We ran r2SCAN meta-GGA on rhombohedral CeU4CN4 [R-3m] and found that its occupation n_5d per Ce atom is 1.8, its E_F-referenced center of mass of the occupied Ce 5d partial DOS is -2.53 eV, its occupation n_4f per Ce atom is 1.0, its E_F-referenced center of mass of the occupied Ce 4f partial DOS is -1.01 eV, its occupation n_6d per U atom is 2.1 and its E_F-referenced center of mass of the occupied U 6d partial DOS is -2.81 eV.
When CuMoO4-III [P-1] (+2% biaxial strain in the (001) plane, other dimensions held) is calculated with DFT (PBEsol), the density of states within about 0.4 eV of the Fermi energy is 0.344 states/eV per atom and the highest spin moment of any atom is 0.000 Bohr magnetons.
We ran HSE06 hybrid DFT on a tetragonal CsNaPo(100) slab [P4/nmm] (thickness t = 5.4 Å) and found that its γ_surf is 0.20 J/m².
We ran r2SCAN meta-GGA on orthorhombic Sr2MoOS3 [Pca2_1] and found that its density is 4.33 g/cc, its energy above the convex hull of competing phases is 104 meV atom⁻¹ and its cohesive energy is 4.98 eV per atom.
When rhombohedral La2NiCoO6 [R-3] is calculated with r2SCAN meta-GGA, the E_form is -2.53 eV per atom.
We ran HSE06 with spin–orbit coupling on the AlN/In0.0625Al0.8125Ga0.125N interface on a (0001) Al0.5625Ga0.4375N substrate and found that its conduction-band edge of In0.0625Al0.8125Ga0.125N above that of AlN is -0.622 eV, its calculated band gap of AlN is 5.39 eV and its calculated band gap of In0.0625Al0.8125Ga0.125N is 4.68 eV.
When Ba3HfF10 [Cmcm] is calculated with r2SCAN meta-GGA, the largest phonon frequency in the Brillouin zone is 548 cm-1, the frequency of the uppermost LO branch as q → 0 is 548 cm-1, the centroid of the phonon DOS is 228 cm-1, the Θ_D from the first moment of the phonon DOS is 438 K, the max. phononic bandgap width is 19 cm-1 and the vibrational zero-point energy is 42.4 meV atom⁻¹.
We ran r2SCAN meta-GGA on tetragonal Ca4As2S [I-42d] (temperature: 300 K) and found that its third- to second-order force ratio F_3/F_2 in percent at classical thermal displacements is 17, its four-phonon scattering as a percentage of all scattering of heat-carrying phonons is 16 and its off-diagonal contribution to lattice thermal conductivity in percent is 18.
When Heusler Co2FeGa is calculated with RPA@PBEsol (remark: doubtful: it includes the strain energy of another functional's geometry), the E_form is -0.23 eV per atom. When it is measured, the formation enthalpy is -103 kJ/mol (at 298 K, by direct synthesis calorimetry).
We ran r2SCAN meta-GGA on In3GaP3As [Pm] (-2.25% biaxial strain in the (001) plane) and found that its strain energy per atom is 11.11 meV atom⁻¹ and its mean in-plane stress (negative in compression) is -3.218 GPa.
When orthorhombic ThTaN3 [Pnma] is calculated with r2SCAN meta-GGA, the bulk elastic modulus is 257 GPa.
We ran r2SCAN with spin–orbit coupling on electron carriers in tetragonal Pd5InAs [P4/mmm] (remark: The undoped crystal's own electrons and holes change the coefficient by 10 μV/K or more up to 10²¹ per cm³ at 300 K, up to 10²¹ at 600 K and up to 10²¹ at 900 K, and the second set's often at heavier doping and lower temperature too. Those values hang on the overlap, and on giving electrons and holes the same relaxation time. r2SCAN can close a real gap) and found that its Seebeck coefficient at 300 K and a carrier concentration of 1e+18 cm⁻³ is -2 uV/K, its Seebeck coefficient at 300 K and a carrier concentration of 1e+19 cm⁻³ is -2 uV/K, its Seebeck coefficient at 300 K and a carrier concentration of 1e+20 cm⁻³ is -2 uV/K and its Seebeck coefficient at 300 K and a carrier concentration of 1e+21 cm⁻³ is -2 uV/K.
We ran r2SCAN+U on orthorhombic PbCdMn2F8 [Cmmm] and found that its Curie-Weiss temperature θ_CW is -6.8 K.
When P63/mmc Hf(10-10) on P63/mmc PtSn(10-11), fit 3 is calculated with r2SCAN+rVV10, the ideal work of separation is 3.97 J/m², the shortest nearest-neighbour distance across the interface is 2.52 angstrom and the contact potential difference V_CPD is -0.870 eV.
When Im-3m W(110) on Fm-3m BaF2(111), fit 2 is calculated with r2SCAN+rVV10 with HSE06 band edges (remark: this method failed a lab check: a barrier's change between two metals on one substrate), the barrier height Φ_Bn is 3.57 eV and the barrier height Φ_Bp is 5.26 eV.
We ran HSE06 hybrid DFT on a trigonal Pt2NiCuAl6(11-20) slab [P3m1] (thickness t = 6.2 Å) (remark: doubtful: it includes the strain energy of another functional's geometry) and found that its γ_surf is 1.55 J/m².
When trigonal Li14P2O3N6 [P-3] (temperature: 600 K) is calculated with r2SCAN meta-GGA, the median mean free path of heat-carrying phonons is 10 nm, the median heat-carrier speed is 5.5 km s⁻¹ and the median relaxation time τ of the heat carriers is 1.7 ps.
When MgZn2MoN4 [I-42m] is calculated with r2SCAN meta-GGA, the VB1–VB2 splitting is 0.00 eV.
We ran DFT (PBEsol) on kesterite Cu2ZnGeS4 [I-4] ((100)-plane biaxial strain: +2%) and found that its lowest zone-centre optic mode frequency (negative when imaginary) is 81.76 cm-1.
When hexagonal La3CuSnSe7 [P6_3] is calculated with r2SCAN meta-GGA, the hole polaron binding energy (Fröhlich model) is 36 meV and the electron polaron binding energy (Fröhlich model) is 30 meV.
When monoclinic Zr2Au2InAl [Pm] is calculated with r2SCAN meta-GGA, the average volume per atom is 21.6 Å3/atom.
When hexagonal InTe2 [P6_3/mmc] is calculated with PET-OMAD-S (machine-learned potential) (remark: doubtful: it includes the strain energy of another functional's geometry), the relative total energy (Cmcm phase taken as zero) is 123.3 meV atom⁻¹.
We ran r2SCAN+rVV10 on monoclinic Sr3Rh2Bi4 [C2/m] and found that its imaginary part of the interband dielectric function at 0.5 eV is 34, its imaginary part of the interband dielectric function at 0.75 eV is 33, its imaginary part of the interband dielectric function at 1 eV is 29, its imaginary part of the interband dielectric function at 1.25 eV is 24, its imaginary part of the interband dielectric function at 1.5 eV is 19 and its imaginary part of the interband dielectric function at 2 eV is 13.
We ran r2SCAN+U+rVV10 on CoRh2F12 [R-3] and found that its bulk elastic modulus is 27 GPa.
When C7H2Ag2O6 [C2/c] is calculated with r2SCAN+rVV10, the elastic stiffness constant C11 is 52.8 GPa, the elastic stiffness constant C12 is 47.3 GPa, the elastic stiffness constant C13 is 47.8 GPa, the elastic stiffness constant C22 is 116 GPa, the elastic stiffness constant C23 is 43.1 GPa and the elastic stiffness constant C33 is 59.2 GPa.
We ran r2SCAN+rVV10 shifted to the HSE06 gap on monoclinic C8H6BrNS2 [P2_1] and found that its n_∞ is 1.96, its optical dielectric constant is 3.84, its optical constant n at 589 nm is 2.04, its long-wavelength birefringence is 0.552, its birefringence value (Δn) at λ = 589 nm is 0.666 and its Abbe number V_d is 15.
We ran r2SCAN meta-GGA on an orthorhombic YAlSi(130) slab [Cmcm] (top layer Si, then Y) and found that its Δz of surface Si (positive away from the slab center) is 0.01 angstrom.
We ran r2SCAN meta-GGA on the (116) surface of TmFe2B2 [I4/mmm] and found that its γ_surf is 2.42 J/m².
We ran r2SCAN meta-GGA on tetragonal FeNi2Pt [P4/mmm] and found that its zz component of the Fe electric-field-gradient tensor in its principal axis system is 2.62 ×10²¹ V/m², its quadrupole asymmetry parameter for iron is 0.00, its zz component of the Ni electric-field-gradient tensor in its principal axis system is -1.82 ×10²¹ V/m², its Ni quadrupolar coupling magnitude is 7.14 MHz and its highest Ni NQR frequency is 3.57 MHz.
When BaSb(PO4)2 [P-3] is calculated with r2SCAN meta-GGA, the total magnetic moment per atom is 0.00 μB per atom.
We ran r2SCAN+rVV10 on LuS(100) [Fm-3m] deposited on BaCu2S2(100) [Pnma] (remark: this method failed a lab check: work of separation) and found that its ideal work of separation is 1.62 J/m².
When Cu2VO3(PO4) [Cm] is calculated with GW (G0W0@r2SCAN), the quasiparticle weight at the valence band maximum is 0.67 and the quasiparticle renormalization factor Z at the CBM is 0.65.